DFT results

tetragonal HfFe<sub>4</sub>Ge<sub>2</sub> in P4<sub>2</sub>/mnm, No. 136 | r²SCAN | formation energy -0.18 eV/atom
Ni2TiIn in P4/mmm | r²SCAN | formation energy -0.35 eV/atom; vs measured: Ni2TiIn (Fm-3m): formation enthalpy -114 kJ/mol (by high-temperature direct reaction calorimetry)
WRuSi2 in P-6m2 | GGA-PBEsol | formation energy -0.28 eV/atom
tetragonal LaZrPd<sub>2</sub> in P4/mmm, No. 123 | GGA-PBEsol | formation energy -0.65 eV/atom
cubic CeSn<sub>3</sub> in Pm-3m, No. 221 | BEEF-vdW | formation energy -0.54 eV/atom; vs measured: formation enthalpy -234.4 kJ/mol, or -0.6073 eV/atom (powder, direct calorimetry)
hexagonal Ba<sub>2</sub>CrTaO<sub>6</sub> in P6<sub>3</sub>/mmc, No. 194 | r2SCAN+U | formation energy -3.18 eV/atom
tetragonal Fr<sub>2</sub>RbNiF<sub>6</sub> in I4/mmm, No. 139 | r2SCAN+U | formation energy -2.62 eV/atom
Hf3Si in Pm-3n | r²SCAN | formation energy -0.24 eV/atom
Pd3Ge2 in P-3m1 | GAM | formation energy -0.38 eV/atom
orthorhombic MgAlPO in Cmc2<sub>1</sub>, No. 36 | r2SCAN+rVV10 | formation energy -1.76 eV/atom
Suzuki-type Li<sub>6</sub>MgBr<sub>8</sub> | r2SCAN+rVV10 | formation energy -1.73 eV/atom
NiAuZn2 in P4/mmm | r²SCAN | formation energy -0.21 eV/atom
monoclinic AuSn in P2<sub>1</sub>/m, No. 11 | RPA@r2SCAN | formation energy -0.10 eV/atom; vs measured: AuSn (hexagonal, P63/mmc): formation enthalpy -30.5 kJ/mol (298 K)
CaAgGa in P-6m2 | r²SCAN | formation energy -0.42 eV/atom
TmNbO4 in C2/c | r²SCAN | formation energy -3.51 eV/atom
orthorhombic K<sub>2</sub>Ga<sub>2</sub>O<sub>2</sub>TeS in Pmm2, No. 25, 3/3 superlattice | r²SCAN | formation energy -1.23 eV/atom
monoclinic Pt<sub>2</sub>Zn in C2/m, No. 12 | r²SCAN | formation energy -0.44 eV/atom
tetragonal KHI<sub>2</sub> in I4/mcm, No. 140 | r²SCAN | formation energy -0.97 eV/atom
triclinic C<sub>18</sub>H<sub>14</sub>N<sub>4</sub>O<sub>3</sub> in P-1, No. 2 | r2SCAN+rVV10 | formation energy -0.04 eV/atom
tetragonal YTiSe in P4/nmm, No. 129 | GGA-PBEsol | formation energy -1.04 eV/atom
hexagonal HfFeSi<sub>3</sub> in P-6m2, No. 187 | r²SCAN | formation energy -0.41 eV/atom
rhombohedral Li<sub>5</sub>HF<sub>4</sub> in R-3m, No. 166 | GGA-PBEsol | formation energy -2.46 eV/atom
tetragonal CsAsTe in I-4, No. 82 | r2SCAN+rVV10 | formation energy -0.63 eV/atom
B1 LiCl | B3LYP | formation energy -2.03 eV/atom; vs measured: formation enthalpy -97.7 kcal/mol, or -2.12 eV/atom (single crystal, 298 K)
trigonal Hg(ClO<sub>4</sub>)<sub>2</sub>·6H<sub>2</sub>O in P-3m1, No. 164 | r2SCAN+rVV10 | formation energy -0.69 eV/atom
monoclinic Ti<sub>8</sub>MoBi<sub>2</sub> in C2/m, No. 12 | r²SCAN | formation energy -0.08 eV/atom
Ga1.5Ag0.5O3 in C2/m, random alloy | r²SCAN (remark: The cell didn't keep the structure that is given, since its atoms moved up to 0.9 Å from their sites, so its values are those of a distorted form) | formation energy -1.47 eV/atom
ScAl(BO3)2 in R-3 | r²SCAN | formation energy -3.12 eV/atom
TlAsP2Te6 in P21 | GGA-PBEsol | formation energy 0.06 eV/atom
orthorhombic GdRe<sub>4</sub>Si<sub>2</sub> in Pnnm, No. 58 | r²SCAN | formation energy -0.50 eV/atom
orthorhombic Mo<sub>2</sub>BC in Cmcm, No. 63 | r²SCAN | formation energy -0.28 eV/atom
cubic BaBe<sub>13</sub> in Fm-3c, No. 226 | r²SCAN | formation energy 0.04 eV/atom